Simulation summary

CsRb3Hg2Pb2 (Pm) / r²SCAN / effective hole mass 10° away from the [10−1] direction: 0.73 m_e / hole effective mass along b: 1.6 m_e / effective hole mass 12° away from the [101] direction: 3.2 m_e
barium magnesium germanide (BaMgGe) (P4/nmm, #129) / r2SCAN+SOC (remark: The undoped crystal's own electrons and holes change the coefficient by 10 μV/K or more up to 10²⁰ per cm³ at 300 K, up to 10²⁰ at 600 K and up to 10²¹ at 900 K, and the second set's often at heavier doping and lower temperature too. Those values hang on the overlap, and on giving electrons and holes the same relaxation time. r2SCAN can close a real gap. HSE06 gives these bands no gap) / σ/τ (undoped, 300 K): 25 ×10¹⁸ per Ω m s / σ/τ (undoped, 600 K): 26 ×10¹⁸ per Ω m s / σ/τ (undoped, 900 K): 28 ×10¹⁸ per Ω m s
Ag(111) on In2O3(0001) (corundum structure) / r2SCAN+rVV10 with HSE06 band edges / Schottky barrier to the conduction band: 0.20 eV [experiment: Ag on In2O3: Schottky barrier for electrons 0.22 eV (single crystal, melt-grown, cleaved in ultrahigh vacuum)]
chalcopyrite cadmium silicon arsenide, pressure: 4 GPa / HSE06 / volume: 22.7 Å³ per atom
NpAsSe (P2_1/m, #11) / r²SCAN / magnitude of the spin contribution to the neptunium magnetic moment in the presence of SOC: 3.52 μB
MnSnF6 (P-1) / MACE-MPA-0 (machine-learned potential) / volume: 16.6 Å³ per atom [experiment: MnSnF6 (R-3): volume 14.93 Å³/atom (diffraction)]
Tl4Pt2S2TeSe (Cm), on the lattice of Cs4Pt2S2TeSe / r²SCAN / lowest zone-centre optic mode frequency (negative when imaginary): 13.36 cm⁻¹
defect chalcopyrite HgGa2S4 (I-4) / r2SCAN0 / length of lattice vector a: 5.567 Å / c: 10.224 Å [experiment: a = 5.49 Å]
lutetium zirconium germanide (LuZrGe4) (Amm2, #38) / r²SCAN / nearest-neighbour spacing d(Ge–Ge): 2.53 Å / d_NN(Zr–Ge): 2.81 Å / d_NN(Lu–Ge): 2.85 Å
C8H12Ag2N4O6S (C2/c, #15) / r2SCAN+rVV10 shifted to the HSE06 gap / long-wavelength limit of the optical refractive index n_∞: 1.79 / high-frequency dielectric constant ε_∞: 3.19 / optical constant n at 589 nm: 1.84 / birefringence Δn at long wavelengths: 0.115 / Δn(589 nm): 0.123 / V_d: 16
cesium beryllium bromide (CsBeBr3) (C2/m, #12) / r²SCAN (remark: doubtful: two programs disagree under PBEsol) / length of lattice vector a: 11.89 Å / β (conventional cell): 91.65 deg
GaLa2SbO7 (Imma, #74) / r²SCAN / energy offset between the first and second valence bands: 0.06 eV
Ca-Ni-In-Sn compound Ca3NiIn3Sn2 (P-62m, #189), 119Sn Mössbauer spectrum / r²SCAN / Sn Mössbauer isomer shift with respect to CaSnO3 or SnO2: 1.98 mm/s / quadrupolar splitting for Sn: 1.85 mm/s / electric field gradient V_zz at Sn: -22.3 ×10²¹ V/m² / EFG asymmetry (Sn): 0.00
Hf-Co-Cu-Al compound Hf2CoCu3Al2 (P3m1, #156), neutral vacant Hf site (8-fold site), relative to the pure elements, supercell of 32 atoms / PBEsol / E_form: 3.63 eV
Y-Rh-Pt-Sn compound Y3RhPt2Sn3 (P-62m, #189) / r²SCAN / Y 4d PDOS per atom integrated over occupied states: 2.1 / normalized first moment of the occupied Y 4d projected density of states about E_F: -2.69 eV / Rh 4d PDOS per atom integrated over occupied states: 8.4 / normalized first moment of the occupied Rh 4d projected density of states about E_F: -2.61 eV / Pt 5d PDOS per atom integrated over occupied states: 9.0 / normalized first moment of the occupied Pt 5d projected density of states about E_F: -3.54 eV
Ho3Pt (Pnma) / r²SCAN / electronic density of states at the Fermi level N(E_F): 0.90 per eV per atom
copper magnesium manganese oxide (Cu3MgMn4O12) (Im-3, #204) / r2SCAN+U / E above hull: 63 meV/atom / mass per unit volume: 5.66 g cm⁻³
zircon-type praseodymium orthovanadate / HSE06 (remark: without spin-orbit coupling) / electron complexity factor (HSE06): 1 / smallest principal electron effective mass (HSE06): 0.89 m_e / m_e* (HSE06, heaviest direction): 1.17 m_e / HSE06 minimum direct CB1–CB2 splitting near the CBM: 0.84 eV / assured N_v*K* for electrons (HSE06): 1 / assured HSE06 electron DOS effective mass: 1.04 m_e
GaSr2BaO4F (I4/mcm, #140), vacant Sr site / r2SCAN with HSE06 band edges (remark: further charges may be stable) / emission linewidth at 300 K for electron capture by the -1 charge state: 0.70 eV
Fe2YLaCSi2 (Cm, #8), +1.2% [010] uniaxial strain / HSE06 / volume: 16.3 Å³ per atom
Mg5Pd4Sn (P4/mmm) / r²SCAN / Pd 4d PDOS per atom integrated over occupied states: 9.7 / normalized first moment of the occupied Pd 4d projected density of states about E_F: -3.32 eV / Sn 5s PDOS per atom integrated over occupied states: 1.7 / normalized first moment of the occupied Sn 5s projected density of states about E_F: -7.08 eV / Sn 5p PDOS per atom integrated over occupied states: 3.2 / normalized first moment of the occupied Sn 5p projected density of states about E_F: -3.07 eV
chromium cobalt sulfide (CrCo3S4) (P-43m, #215), -1% (001) biaxial strain / PBEsol / volume: 15.8 Å³ per atom
TiMn2Rh (P4/mmm) / r²SCAN / net spin moment: 0.17 Bohr magnetons per atom
tantalum telluride (Ta2Te3), two-dimensional (2D) nanosheet / r²SCAN / workfunction: 4.53 eV
cubic Ag(110) on tetragonal La2O2Te(103) / r2SCAN+rVV10 / minimum atom–atom distance between film and substrate: 2.37 Å / interface dipole potential step ΔV: 1.31 eV
KIn(SeO3)2 (Pnma) / r²SCAN / vibrational free energy at 50 K: 62 meV/atom / vibrational free energy at 100 K: 59 meV/atom / vibrational free energy at 200 K: 46 meV/atom / vibrational free energy at 298 K: 26 meV/atom / vibrational free energy at 600 K: -75 meV/atom / vibrational free energy at 1000 K: -264 meV/atom
PbWO4I (C2/m) / r2SCAN+rVV10 shifted to the HSE06 gap / long-wavelength limit of the optical refractive index n_∞: 2.09 / high-frequency dielectric constant ε_∞: 4.36 / optical constant n at 589 nm: 2.21 / birefringence Δn at long wavelengths: 0.321 / Δn(589 nm): 0.461 / E_onset (direct absorption, α = 1/μm): 2.31 eV
KAuO2 (Cmcm) / r²SCAN / average electron effective mass: 1.20 m_e
Mn-Ni compound Mn3Ni (Fm-3m, #225) / r²SCAN / saturation magnetization: 1.03 T / electron spin polarisation at ε_F: -10 %
Sr2CaGeO (P4/mmm) / AM05 (remark: doubtful: it includes the strain energy of another functional's geometry) / Ca3GeO–Sr3GeO mixing energy (Pm-3m endmembers as reference): 19.31 meV/atom
scandium tungsten molybdenum boride (ScWMoB6) (P3m1, #156) / r²SCAN / mass per unit volume: 7.71 g cm⁻³ / E_compound − E_competing phases: 45 meV/atom / atomization energy per atom: 6.68 eV/atom / DOS at E_F: 0.23 per eV per atom
rubidium scandium protactinium telluride (Rb3Sc2PaTe6) (C2/m, #12) / r2SCAN+rVV10 / electric field gradient V_zz at Sc: -0.41 ×10²¹ V/m² / EFG asymmetry (Sc): 0.93 / magnitude of the Sc quadrupole coupling constant: 2.16 MHz / frequency of the uppermost Sc NQR line: 0.420 MHz